Y2Ni2Sb [P4/mbm, #127] by r²SCAN -> field gradient Vzz (Y) 5.41 ×10²¹ V/m², field gradient's asymmetry (Y) 0.32, field gradient Vzz (Ni) 6.64 ×10²¹ V/m², field gradient's asymmetry (Ni) 0.13, quadrupole coupling size (Ni) 26.0 MHz, highest NQR line (Ni) 13.0 MHz
SrYPt2Ga2 [P-3m1, #164] by r²SCAN -> interband ε2 (0.5 eV) 47, interband ε2 (0.75 eV) 28, interband ε2 (1 eV) 21, interband ε2 (1.25 eV) 20, interband ε2 (1.5 eV) 17, interband ε2 (2 eV) 9.6
C4H8Cl2O [C2/c, #15] by r2SCAN+rVV10 -> volume 11.2 Å³ per atom [observed: volume = 12.37 Å³/atom (200 K, diffraction)]
La5As4Te [C2/m] by r2SCAN+rVV10 -> interband ε2 (3 eV) 8.3, interband ε2 (5 eV) 8.2